cubic MoWAg2O6 (Fm-3m) by r2SCAN meta-GGA -> density 8.32 g/cm³, energy above the convex hull of competing phases 183 meV per atom, atomization energy per atom 5.21 eV per atom, density of states at the Fermi energy 0.25 per eV per atom
(100) monoclinic Pt2LaGe2 surface (P21/c), terminated by La over Pt and, on the other side, terminated by Ge over 2 Pt by r2SCAN meta-GGA -> mean specific surface energy 1.31 J/m², mean tensile surface stress averaged over in-plane directions 0.4 N/m
monoclinic ScAuCaSe3 (P21/m), conduction electrons by HSE06 + SOC -> Seebeck coefficient (1e+18 cm⁻³ doping, 300 K) -313 uV/K, Seebeck coefficient (1e+19 cm⁻³ doping, 300 K) -168 uV/K, Seebeck coefficient (1e+20 cm⁻³ doping, 300 K) -59 uV/K
ZnSiP (C2/m), electrons by HSE06 + SOC -> Seebeck coefficient (1e+18 cm⁻³ doping, 900 K) -96 uV/K, Seebeck coefficient (1e+19 cm⁻³ doping, 900 K) -269 uV/K, Seebeck coefficient (1e+20 cm⁻³ doping, 900 K) -195 uV/K, Seebeck coefficient (1e+21 cm⁻³ doping, 900 K) -107 uV/K
tetragonal NbCrCN (P4/mmm) by TPSS -> density of states within about 0.4 eV of the Fermi energy 0.377 states/eV per atom, highest spin moment of any atom 2.426 μ_B
Ba2SeH2 (I4/mmm), +0.5% biaxial strain in the (100) plane by r2SCAN meta-GGA -> lowest q = 0 optical phonon frequency ν_opt (minus sign if imaginary) 71.05 1/cm
orthorhombic ScMnRbTe3 (Cmcm) by r²SCAN+rVV10 -> magnetic moment 0.00 Bohr magnetons per atom
rhombohedral TaDy2NaO6 (R3) by r²SCAN+rVV10 -> average volume per atom 13.2 Å³/atom
hexagonal Co12Y2B7 (P-6) by r²SCAN + SOC -> magnetocrystalline anisotropy (MCA) -0.16 meV per magnetic atom, magnetic polarization J (spin only) 0.11 T
CdZn4O5 (Immm), +4.5% uniaxial strain along [010] by r2SCAN meta-GGA -> strain energy per atom 7.719 meV per atom, uniaxial stress (+ tensile, − compressive) 5.056 GPa
β-NaFeO2-type LGSe, r2SCAN-optimized structure by G0W0 from r²SCAN -> calculated minimum direct band gap 3.81 eV; vs experiment: band gap 3.34 eV (single crystal, 298 K)
orthorhombic Al6Cu3Rh (Pnnm) by r2SCAN meta-GGA -> volume-normalised absorption cross-section of a small spherical particle in water over 400–700 nm 13 μm²/μm³, volume-normalised absorption cross-section of a small spherical particle in water over 700–1350 nm 5.6 μm²/μm³
tetragonal Pd6TaY (P4/mmm) by r2SCAN meta-GGA -> plasma frequency ω_p 2.17 eV, rms Fermi velocity ⟨v_F²⟩^(1/2) 2.93 ×10⁵ m/s, product of resistivity and mean free path 41.6 ×10⁻¹⁶ Ω m², minimum plasma frequency 1.97 eV, maximum plasma frequency 2.26 eV, ρλ along the most favorable axis 35.1 ×10⁻¹⁶ Ω m²
hexagonal NbN(10-10) deposited on cubic In2O3(110) by r²SCAN+rVV10 -> closest atomic contact across the interface 1.86 Å, interface dipole potential step ΔV 1.38 eV
trigonal Ga2Pd2YSr (P-3m1) by r2SCAN meta-GGA -> interband contribution to ε_2 at 3 eV 6.2, interband contribution to ε_2 at 5 eV 5.2
triclinic CaCuC2O6 (P-1) by r2SCAN meta-GGA -> B/G 2.26, longitudinal wave velocity 6.19 km/s, shear wave velocity 3.26 km/s, Debye velocity 3.65 km/s, Debye temperature 491 K, minimum lattice thermal conductivity κ_min 1.4 W/(m·K)
orthorhombic PtNi14Ge (Amm2) by r2SCAN meta-GGA -> magnetic moment at the Pt site 0.19 μ_B
monoclinic C13H15BrF4N2 (Cc) by HSE06 hybrid DFT -> calculated bandgap energy 4.13 eV
hexagonal La(0001) deposited on cubic Fe(110) by r²SCAN+rVV10 -> work of interfacial separation 3.13 J/m², closest atomic contact across the interface 2.71 Å, contact potential difference -1.65 eV
orthorhombic Ga2RhMg (Cmcm) by r2SCAN meta-GGA -> interband ε_2 averaged over 800–2500 nm 27
monoclinic Sn3AgLa3 (C2/m) by r2SCAN meta-GGA -> product of resistivity and electron mean free path along the least favourable axis 72.7 ×10⁻¹⁶ Ω m²
Ca2LaNbO6 (R3), W on Nb's site by HSE06 hybrid DFT -> charge-state transition level (1+/0) referenced to the VBM 3.90 eV, charge-state transition level (1+/0) under the CBM 1.42 eV, charge-state transition level (0/1-) referenced to the VBM 4.47 eV, charge-state transition level (0/1-) under the CBM 0.86 eV, charge-state transition level (1-/2-) referenced to the VBM 4.99 eV, charge-state transition level (1-/2-) under the CBM 0.33 eV
trigonal Al2K2Sb2O7 (P-3m1) by r2SCAN meta-GGA -> average volume per atom 17.1 Å³/atom; vs experiment: volume 17.00 Å³/atom (293 K, diffraction)
alpha-manganese molybdate, temperature: 300 by Boltzmann equation in PET-OMat, on a structure that the potential relaxed and DFT didn't (remark: without scattering by spins) -> MLIP-based phonon thermal conductivity in the b direction at room temperature from Boltzmann transport theory 1.20 W/(m·K), lattice thermal conductivity κ_L in the c direction at room temperature from the phonon BTE with a machine learning interatomic potential 1.44 W/(m·K)